Simulation summary

Compound	Symmetry	System	lab value	Theory	Result
AgMoCl6	R-3	-	-	r²SCAN+U+rVV10	energy above hull 21 meV/atom; states at Fermi level 0.36 per eV per atom; unenhanced Sommerfeld coefficient 6.72 mJ/(mol K²); density 3.79 g/cm³
Ru5Rh	Amm2	-	-	r²SCAN	energy above hull 0.0 meV/atom; cohesive energy 6.16 eV/atom; states at Fermi level 0.76 per eV per atom; unenhanced Sommerfeld coefficient 10.68 mJ/(mol K²); density 12.45 g/cm³
Zr4MnRu3	P4/mmm	-	-	r²SCAN	energy above hull 38 meV/atom; cohesive energy 6.14 eV/atom; states at Fermi level 0.50 per eV per atom; unenhanced Sommerfeld coefficient 9.52 mJ/(mol K²); density 8.53 g/cm³
Sc3In2N5	I4/mmm	-	-	r²SCAN	lowest optical phonon at the zone centre (negative if imaginary) 98.72 cm⁻¹; mean linear thermal expansion coefficient at 300 K 8.614 10⁻⁶/K; mean Grüneisen parameter at 300 K 1.878; heat capacity at constant pressure at 300 K 201.7 J/(mol K); entropy at 298.15 K 197.0 J/(mol K)
Co5Al3	P3m1	-	-	PBEsol+DMFT	electronic heat capacity coefficient γ 76.760 mJ/(mol K²)
ordered IrSn0.5Ge0.5	P21/c	-	-	r²SCAN	energy above hull 0.0 meV/atom; cohesive energy 5.67 eV/atom; states at Fermi level 0.37 per eV per atom; unenhanced Sommerfeld coefficient 1.74 mJ/(mol K²); density 13.89 g/cm³; formation energy with spin-orbit coupling -0.290 eV/atom
Pt3Ga	-	(101) slab, about 9 Å thick, with Pd for the outermost Pt	-	PBEsol+DMFT	electronic heat capacity coefficient γ 4.740 mJ/(mol K²)
Fr2AgInI6	Fm-3m	-	-	r²SCAN+rVV10	energy above hull 12 meV/atom; states at Fermi level 0.06 per eV per atom; unenhanced Sommerfeld coefficient 1.3 mJ/(mol K²); density 5.76 g/cm³; formation energy with spin-orbit coupling -1.010 eV/atom
LaRh2GeSi	I4mm	-	-	r²SCAN	energy above hull 0.0 meV/atom; cohesive energy 5.73 eV/atom; states at Fermi level 0.49 per eV per atom; unenhanced Sommerfeld coefficient 5.75 mJ/(mol K²); density 8.15 g/cm³
orthorhombic perovskite strontium molybdenum trioxide (SrMoO3)	Imma	+0.75% uniaxial strain along [001]	SrMoO3 (Imma): Sommerfeld coefficient = 7.9 mJ/(mol K²) (roughly, from the heat capacity, on single crystals)	PBEsol+DMFT	electronic heat capacity coefficient γ 6.100 mJ/(mol K²)
GaV4S8	F-43m	-	-	r²SCAN	isochoric heat capacity (50 K) 42 J/(mol K); isochoric heat capacity (100 K) 134 J/(mol K); isochoric heat capacity (200 K) 243 J/(mol K); isochoric heat capacity (298 K) 282 J/(mol K); isochoric heat capacity (600 K) 313 J/(mol K); isochoric heat capacity (1000 K) 320 J/(mol K)
ScMn2GeC	Cmcm	-	-	r²SCAN	energy above hull 94 meV/atom; cohesive energy 4.75 eV/atom; states at Fermi level 0.36 per eV per atom; unenhanced Sommerfeld coefficient 4.25 mJ/(mol K²); density 5.77 g/cm³